DFT results

monoclinic copper(II) iodate (Cu(IO3)2) in P2_1 was studied in r2SCAN+U, quasi-harmonic to first order, at constant pressure, with the electrons' part, if any, where its C_p(300 K) from r2SCAN+U equals 178.2 J/(mol K).
Within r2SCAN+U, quasi-harmonic to first order, at constant pressure, with the electrons' part, if any, triclinic Cu11V6O26 in P-1 is found to have a C_p(300 K) from r2SCAN+U of 813 J/(mol K).
Within r2SCAN+U, quasi-harmonic to first order, at constant pressure, with the electrons' part, if any, triclinic LaNiO2(O2) in P-1 is found to have a C_p(300 K) from r2SCAN+U of 116.4 J/(mol K).
When CuCrO2 (R-3m) is measured, the heat capacity is 76.52 J/(mol K) (powder, 298.15 K, DSC and drop calorimetry). Within r2SCAN+U, quasi-harmonic to first order, at constant pressure, with the electrons' part, if any, CuCrO2 in R-3m is found to have a C_p(300 K) from r2SCAN+U of 74.8 J/(mol K).
Within r2SCAN+U, quasi-harmonic to first order, at constant pressure, with the electrons' part, if any, monoclinic Zn3FeB6O13 in Cm is found to have a C_p(300 K) from r2SCAN+U of 324 J/(mol K).
Within r2SCAN+U, quasi-harmonic to first order, at constant pressure, with the electrons' part, if any, ZnBeFe2Si2O8 in R3 is found to have a C_p(300 K) from r2SCAN+U of 235 J/(mol K).